DFT results

r2SCAN+rVV10 shifted to the HSE06 gap run on H1 O3 P1 [P2_1/c, no. 14] finished: principal refractive index at 589 nm (37° from a) = 1.54, refractive index for 589 nm light polarised parallel to the b-axis = 1.56, principal refractive index at 589 nm (axis inclined 51° to c) = 1.58
r2SCAN shifted to the HSE06 gap run on Br2 K1 O4 Sb3 [Amm2, no. 38] finished: na(589 nm) = 2.42, refractive index for 589 nm light polarised parallel to the b-axis = 2.43, refractive index for 589 nm light polarised parallel to the c-axis = 2.25
r2SCAN+rVV10 shifted to the HSE06 gap run on Br4 Cs2 Se1 [I4/mmm, no. 139] finished: refractive index at 589 nm (E ⊥ c) = 2.20, refractive index for 589 nm light polarised parallel to the c-axis = 1.65
r2SCAN shifted to the HSE06 gap run on Ba1 N4 Sr1 Ti2 [P4mm, no. 99] finished: refractive index at 589 nm (E ⊥ c) = 2.96, refractive index for 589 nm light polarised parallel to the c-axis = 2.85
r2SCAN shifted to the HSE06 gap run on Na2 O4 Se1 [Fddd, no. 70] finished: na(589 nm) = 1.61, refractive index for 589 nm light polarised parallel to the b-axis = 1.63, refractive index for 589 nm light polarised parallel to the c-axis = 1.59; vs experimental value: refractive index 1.506 (powder, at 589 nm, least principal value, grain immersion), refractive index 1.534 (powder, at 589 nm, greatest principal value, grain immersion)
r2SCAN shifted to the HSE06 gap run on ScAl7N8 [Cm] finished: refractive index at 589 nm normal to the ab plane = 2.10, refractive index for 589 nm light polarised parallel to the b-axis = 2.10, na(589 nm) = 2.13
r2SCAN+U shifted to the HSE06 gap run on F6 Mn1 V1 [P-1, no. 2] finished: refractive index at 589 nm in a direction 45° from the b axis = 1.66, principal refractive index at 589 nm (36° from a) = 1.88, refractive index at 589 nm in a direction 47° from the b axis = 2.01
r2SCAN shifted to the HSE06 gap run on Br1 Co2 Na5 S4 [I4mm, no. 107] finished: refractive index at 589 nm (E ⊥ c) = 1.92, refractive index for 589 nm light polarised parallel to the c-axis = 2.11
r2SCAN shifted to the HSE06 gap with spin–orbit coupling run on C10H10BiN11 [Cmc2_1, no. 36] finished: na(589 nm) = 2.18, refractive index for 589 nm light polarised parallel to the b-axis = 1.94, refractive index for 589 nm light polarised parallel to the c-axis = 1.88
r2SCAN+U shifted to the HSE06 gap run on Mg1 O10 V5 [P1, no. 1] finished: refractive index at 589 nm in a direction 38° from the b axis = 2.27, principal refractive index at 589 nm (25° from a) = 2.71, principal refractive index at 589 nm (axis inclined 49° to c) = 3.95
r2SCAN shifted to the HSE06 gap run on Cs1 K1 O3 Pb1 [Cmcm, no. 63] finished: na(589 nm) = 1.91, refractive index for 589 nm light polarised parallel to the b-axis = 1.95, refractive index for 589 nm light polarised parallel to the c-axis = 2.00
r2SCAN+U shifted to the HSE06 gap run on Fe1 Na3 O4 [P2/c, no. 13] finished: principal refractive index at 589 nm (7° from a) = 2.42, refractive index for 589 nm light polarised parallel to the b-axis = 2.69, n (λ = 589 nm, E nearly ⊥ ab) = 2.96
r2SCAN shifted to the HSE06 gap run on Cs1 F4 [P2_1/c, no. 14] finished: principal refractive index at 589 nm (axis inclined 32° to c) = 1.37, refractive index for 589 nm light polarised parallel to the b-axis = 1.70, principal refractive index at 589 nm (10° from a) = 2.19
r2SCAN+rVV10 shifted to the HSE06 gap run on Fr1 P1 Sn1 [P6_3mc, no. 186] finished: refractive index at 589 nm (E ⊥ c) = 3.90, refractive index for 589 nm light polarised parallel to the c-axis = 3.17
r2SCAN+rVV10 shifted to the HSE06 gap run on Cs2 Pa1 S6 Y2 [C2/m, no. 12] finished: refractive index at 589 nm normal to the ab plane = 2.08, na(589 nm) = 2.46, refractive index for 589 nm light polarised parallel to the b-axis = 2.47